crystal	symmetry	system	functional	remark	result	observed
zinc selenide ZnSe	-	-	vdW-DF3-opt2	-	elastic constant C33 82.9 GPa; elastic constant C44 37.9 GPa; elastic constant C66 37.9 GPa	C44 41.2 GPa
Sr2NiIrZn6	R-3m	-	DFT-r2SCAN	-	wavelength (dip in reflectance) 440 nm; reflectance (dip in reflectance) 41 %	-
Y23Fe8SbO48	P1	-	r2SCANh	-	calculated band gap with spin-orbit coupling 2.61 eV; density 5.28 g/cm³; energy above competing phases 27 meV/atom	-
chromium chloride CrCl3	C2/m	600 K	r2SCAN+U+rVV10	-	lattice thermal conductivity within one 100 nm grain (a) 4.4 W/(m K); lattice thermal conductivity within one 100 nm grain (b) 4.2 W/(m K); lattice thermal conductivity within one 100 nm grain (c) 0.95 W/(m K)	-
Ca5Ge3O11	P-1	-	GW (G0W0 from r2SCAN)	-	calculated band gap 6.2 eV	-
thallium indium vanadium fluoride Tl3InV2F9	C2/m	-	DFT-HSE06	-	calculated band gap 0.0 eV	-
W3NbMo2Ru3Ni3	P-1	-	PET-OMat-S (machine-learned potential)	-	formation energy 0.0 eV per atom	-
WNi2	Immm	+2% biaxial strain in the (001) plane	optB88-vdW	-	density of states within about 0.2 eV of the Fermi level 0.628 states/eV per atom; mean Fermi velocity 4.229 10⁵ m/s	-
palladium indium germanide Pd5InGe	P4/mmm	-	DFT-r2SCAN	-	field gradient Vzz (In) -1.93 ×10²¹ V/m²; field gradient's asymmetry (In) 0.00; quadrupole coupling size (In) 36.0 MHz; highest NQR line (In) 6.01 MHz; field gradient Vzz (Ge) -0.89 ×10²¹ V/m²; field gradient's asymmetry (Ge) 0.00	-
thallium actinium titanium sulfide TlAcTiS4	P21/m	-	r2SCAN+rVV10	-	nearest neighbours (Ti–S) 2.24 Å; nearest neighbours (Ac–S) 2.99 Å; nearest neighbours (Tl–S) 3.19 Å	-
chromium vanadium oxide CrVO4	Imma	-	r2SCAN+U	-	mean spins with what they induce (Cr) 3 μB	-
Zn2GaPN4	I-4	electrons	r2SCAN+SOC	-	Seebeck coefficient at 300 K (doping 1e+18 per cm³) -339 μV/K; Seebeck coefficient at 300 K (doping 1e+19 per cm³) -156 μV/K; Seebeck coefficient at 300 K (doping 1e+20 per cm³) -43 μV/K	-
Al3.5Co0.5C3	R-3m	random alloy	DFT-HSE06	-	calculated band gap 0.9 eV	-
Pr-Au-Al compound PrAu3Al7	R-3c	-	DFT-r2SCAN	-	reflectance (450 nm) 56 %; reflectance (550 nm) 59 %; reflectance (633 nm) 59 %; reflectance (650 nm) 59 %	-
barium indium oxide BaIn2O4	P21/m	La substituting for Ba	DFT-HSE06	-	transition level above valence band (+1/0) 3.67 eV; transition level below conduction band (+1/0) 0.03 eV	-
Sr-Cu-Ga compound SrCu2Ga2	I4/mmm	-	DFT-r2SCAN	-	reflectance (450 nm) 67 %; reflectance (550 nm) 78 %; reflectance (633 nm) 79 %; reflectance (650 nm) 79 %	-
lithium beryllium arsenide LiBeAs	P4/nmm	n-type carriers	r2SCAN+SOC	-	highest power factor over relaxation time (300 K) 24 ×10¹⁰ W/(m K² s); highest power factor over relaxation time (600 K) 67 ×10¹⁰ W/(m K² s); highest power factor over relaxation time (900 K) 110 ×10¹⁰ W/(m K² s)	-
MgSnAsP	I212121	O on As's site, in the growth that favours it most	r2SCAN+rVV10 with HSE06 band edges	-	formation energy with Fermi level at valence band top (charge +1) 2.23 eV; formation energy with Fermi level at valence band top (charge 0) 2.80 eV; formation energy with Fermi level at valence band top (charge -1) 3.71 eV	-
Im-3m Li(110) on P3121 BeF2(10-10)	-	-	r2SCAN+rVV10	-	shortest distance across 1.84 Å; interface dipole -0.85 eV	-
TaNb3C2N2	P-6m2	-	DFT-PBEsol	-	elastic constant C33 642.4 GPa; elastic constant C44 129.0 GPa; Poisson's ratio (Hill average) 0.281; longitudinal speed of sound in a polycrystal 7.477 km/s; transverse speed of sound in a polycrystal 4.125 km/s; elastic Debye temperature 621.3 K	-
Ti-Mn-Al compound Ti5MnAl2	I4/mmm	-	DFT-r2SCAN	-	magnetisation 0.19 T; spin polarisation at Fermi level 23 %	-
calcium palladium nitride Ca4PdN2	Cmcm	vacancy on the Ca sublattice, 8f position, fractional coordinates 0, 0.26, 0.6, synthesis conditions most favouring the defect	r2SCAN with HSE06 band edges	further charges may be stable	formation energy with Fermi level at valence band top (charge +2) 1.78 eV; formation energy with Fermi level at valence band top (charge +1) 1.72 eV; formation energy with Fermi level at valence band top (charge 0) 2.02 eV; formation energy with Fermi level at valence band top (charge -1) 2.69 eV; formation energy with Fermi level at valence band top (charge -2) 3.90 eV	-
MgCrSi2O6	P21/c	-	r2SCAN+U	-	nearest neighbours (Si–O) 1.58 Å; nearest neighbours (Mg–O) 1.96 Å; nearest neighbours (Cr–O) 2.04 Å	-
calcium manganese bromide CaMn3Br8	R-3m	-	r2SCAN+U+rVV10	-	magnetic moment 0.0 μB per atom	-
Li2MnFe(BO3)2	Cc	-	r2SCAN+U	-	energy above hull 2 meV/atom; density 3.39 g/cm³	-
PdCr3S6	R-3	-	DFT-r2SCAN	-	states at the Fermi level 0.38 per eV per atom	-
SrBe2AsP	I4mm	-	r2SCAN shifted to the HSE06 gap	-	calculated onset above band gap 0.13 eV; onset of direct absorption at 10 per μm 3.02 eV; direct absorption at 589 nm 4.7 per μm; efficiency of an ideal solar cell 0.5 μm thick by direct absorption 29.0 %	-
strontium gadolinium oxide SrGd2O4	Fd-3m	600 K	DFT-r2SCAN	-	frequency below which heat is carried in 100 nm grains (50%) 57 cm-1; frequency below which heat is carried in 100 nm grains (90%) 147 cm-1	-
barium nickel sulfide BaNi2S3	P41212	-	DFT-r2SCAN	-	elastic constant (C11) 76.0 GPa; elastic constant (C12) 62.6 GPa; elastic constant (C13) 36.3 GPa; elastic constant (C33) 104 GPa; elastic constant (C44) 12.1 GPa; elastic constant (C66) 6.3 GPa	-
V-Mo compound V4Mo	R-3m	at a pressure of 12 GPa	DFT-r2SCAN	-	lattice constant a 4.178 Å; lattice constant c 12.88 Å; density 7.664 g/cm³; mean distance to the nearest neighbour 2.540 Å; shortest distance from V to its first shell of neighbours 2.528 Å; longest distance from V to its first shell of neighbours 2.990 Å	-
manganese nickel antimonide MnNiSb2	P-3m1	-	DFT-r2SCAN	-	log moment slope with log volume 0.84; hydrostatic bulk modulus 77.9 GPa	-
K6TeBr4	Cmcm	-	r2SCAN+rVV10	-	volume 38 Å³ per atom	-